r2SCAN meta-GGA gives Ru₃BaO₁₂ (R3c) a V/N of 22.2 Å³ per atom. r2SCAN meta-GGA gives Ta₅As₄ (I4/m) a V/N of 18.5 Å³ per atom. As measured, it has a volume of 18.29 Å³/atom (diffraction). r2SCAN+rVV10 predicts that SbAsTe₃ (C2/m) has a V/N of 31.4 Å³ per atom. r2SCAN meta-GGA gives Nb₂YbRb₂O₇ (I4/mmm) a V/N of 14.8 Å³ per atom. HSE06+D3 predicts that C13H10N4O5 (C2) (+1.5% biaxial strain in the (010) plane) has a V/N of 10.0 Å³ per atom. As measured, unstrained C13H10N4O5 (C2) has a volume of 9.89 Å³/atom (120 K, diffraction). r2SCAN meta-GGA predicts that Ti₃Mn₂N₅ (Immm) has a V/N of 9.4 Å³ per atom. DFT-LDA gives Mg2Cd2Se2TeS (P1) a V/N of 26.8 Å³ per atom. r2SCAN meta-GGA predicts that IrLa₂O₆ (P2₁2₁2₁) has a V/N of 14.7 Å³ per atom. r2SCAN meta-GGA gives LiZrPdIn (P4/nmm) a V/N of 18.5 Å³ per atom. r2SCAN+rVV10 predicts that a random alloy of Ge0.875Fe0.125Se2 (I-42d) has a V/N of 26.4 Å³ per atom. r2SCAN+D3(BJ) predicts that Ga3BSb4 (P-4m2) has a V/N of 25.6 Å³ per atom. vdW-DF-cx gives VCu2 (Immm) a V/N of 11.9 Å³ per atom. r2SCAN+rVV10 gives CsWOF6 (Cm) a V/N of 16.4 Å³ per atom. PET-MAD-S 1.6 (machine-learned potential) gives Cu3AlS4 (I-42m) (+0.75% uniaxial strain along [001]) a V/N of 17.9 Å³ per atom. DFT (PBEsol) predicts that GeSiC (Ima2) (at p = 9 GPa) has a V/N of 12.5 Å³ per atom. r2SCAN meta-GGA predicts that AgRh₂La₂ (P2/m) ((001) biaxial strain, ε = -2.4%) has a V/N of 23.0 Å³ per atom. r2SCAN meta-GGA gives K₂S₃O₆ (Pnma) a V/N of 17.5 Å³ per atom. In the lab, K2S3O6 (Pnma) shows a volume of 17.43 Å³/atom (diffraction). r2SCAN+rVV10 gives Au₂Nb₅Hf (P4̄m2) a V/N of 18.0 Å³ per atom. r2SCAN+rVV10 predicts that Ba2InGa2As4 (C2/m) has a V/N of 26.2 Å³ per atom. r2SCAN meta-GGA gives Mn₂Si (Pnma) a V/N of 12.4 Å³ per atom. HSE06 hybrid DFT gives Sr2HfS4 (I4/mmm) a V/N of 25.7 Å³ per atom. HSE06 hybrid DFT predicts that NiFe₂Pt (R3̄m) has a V/N of 13.3 Å³ per atom. HSE06 hybrid DFT gives Ga₂SiO₄F₂ (Pnma) a V/N of 10.4 Å³ per atom. r2SCAN+rVV10 predicts that Hg₂SiTe₄ (I4̄) has a V/N of 32.0 Å³ per atom.